Simulation summary

Within r²SCAN, a random alloy of Mg0.5Y0.5S in Fm-3m is found to have a cell volume per atom of 19.6 A^3/atom.
hexagonal Ag1 Ga1 Mg1 in P-62m, #189 was studied in r²SCAN, where its cell volume per atom equals 17.7 A^3/atom.
Within GGA-PBEsol, LiIrSi2O6 in R3 is found to have a cell volume per atom of 8.6 A^3/atom.
tetragonal Cu7 Ir1 in P4/mmm, #123 was studied in N12, where its cell volume per atom equals 11.9 A^3/atom.
Within HSE, tetragonal Au1 C2 Cs1 in P4/mmm, #123 is found to have a cell volume per atom of 30.5 A^3/atom.
Within r²SCAN, tetragonal Al1 Au1 Hf2 in I4/mmm, #139 is found to have a cell volume per atom of 18.6 A^3/atom.
orthorhombic F1 Li2 Ni1 O4 P1 in Pnma, #62 was studied in r2SCAN+U, where its cell volume per atom equals 9.8 A^3/atom.
rhombohedral Mn1 O11 Rb2 U3 in R-3c, #167 was studied in r2SCAN+U, where its cell volume per atom equals 15.1 A^3/atom. Experiment gives it a volume of 14.92 Å³/atom (296 K, diffraction).
orthorhombic La1 Mg6 Sn6 in Immm, #71 was studied in r²SCAN, where its cell volume per atom equals 25.0 A^3/atom.
hexagonal Br3 Rb1 Sc1 in P6_3/mmc, #194 was studied in r2SCAN+rVV10, where its cell volume per atom equals 30.9 A^3/atom.
tetragonal F4 K1 Pu1 in P4/mmm, #123 was studied in r2SCAN+U, where its cell volume per atom equals 16.6 A^3/atom.
Within r2SCAN+rVV10, Cs2Cu2SeS in Amm2 is found to have a cell volume per atom of 34.1 A^3/atom.
Within GAM, trigonal Al2 Fe1 O1 Sn4 in P-3m1, #164 (remark: doubtful) is found to have a cell volume per atom of 18.8 A^3/atom.
Within r2SCAN+rVV10, rhombohedral Cu3 S3 Ta1 Te1 in R3m, #160 is found to have a cell volume per atom of 21.5 A^3/atom.
Within r²SCAN, tetragonal Au1 Mg1 Rb1 Te2 in I-4m2, #119 is found to have a cell volume per atom of 31.3 A^3/atom.
Within r²SCAN, rhombohedral Zn7 Zr2 in R-3m, #166 is found to have a cell volume per atom of 15.7 A^3/atom.
Within r²SCAN, trigonal Al6 As3 In2 Sb5 in P3m1, #156 (-1.5% equibiaxial strain in (0001)) is found to have a cell volume per atom of 27.7 A^3/atom.
tetragonal ThNI (thorium nitride iodide) in P4/nmm, #129 was studied in r2SCAN+D4, where its cell volume per atom equals 26.5 A^3/atom.
rhombohedral Au1 Ba2 Cu1 in R3m, #160 was studied in GGA-PBEsol, where its cell volume per atom equals 36.0 A^3/atom.
Within DFT-LDA, LiPtSb in P63/mmc is found to have a cell volume per atom of 16.9 A^3/atom.
Within r2SCAN+rVV10, monoclinic Te8 Ti1 W1 Zr2 in C2/m, #12 (-4.5% equibiaxial strain in (100)) is found to have a cell volume per atom of 26.8 A^3/atom.
orthorhombic Na2 Ni1 S1 Se1 in Cmc2_1, #36 was studied in r²SCAN, where its cell volume per atom equals 19.8 A^3/atom.
Within r2SCAN+rVV10, orthorhombic Fr1 P1 Ra1 in Pnma, #62 is found to have a cell volume per atom of 41.1 A^3/atom.
Within HISS, orthorhombic Mo4 Nb3 Ta1 in Pmmm, #47 is found to have a cell volume per atom of 16.4 A^3/atom.